First-principles data

CdCl2-type CoCl₂ was studied in DFT-HSE06, where its E_form equals -1.28 eV/atom. In experiments on it, the formation enthalpy is -313 kJ/mol (298 K, assessed thermochemical data).
Within DFT-r2SCAN, Ca₂Ni₂Ga₃ (C2/m) is found to have an E_form of -0.49 eV/atom.
Within DFT-r2SCAN, Ta7C (C2/m) is found to have an E_form of -0.15 eV/atom.
Zr₄Rh₃Ir (I4/mmm) was studied in DFT-r2SCAN, where its E_form equals -0.82 eV/atom.